DFT results

1. rubidium silver chloride (Rb4AgCl6) [P4/mnc, No. 128]: hybrid DFT (HSE06) calculated VBM–CBM gap 1.3 eV
2. Sr2SiS4 [P21/m, No. 11]: GW (G0W0@r²SCAN) calculated VBM–CBM gap 4.9 eV [lab value: band gap 4.35 eV (monoclinic P21/m, powder, diffuse reflectance)]
3. BaMgPdAl [R3m]: hybrid DFT (HSE06) calculated VBM–CBM gap 0.0 eV
4. Sc6SbS4 [Cmcm, No. 63]: hybrid DFT (HSE06) calculated VBM–CBM gap 0.0 eV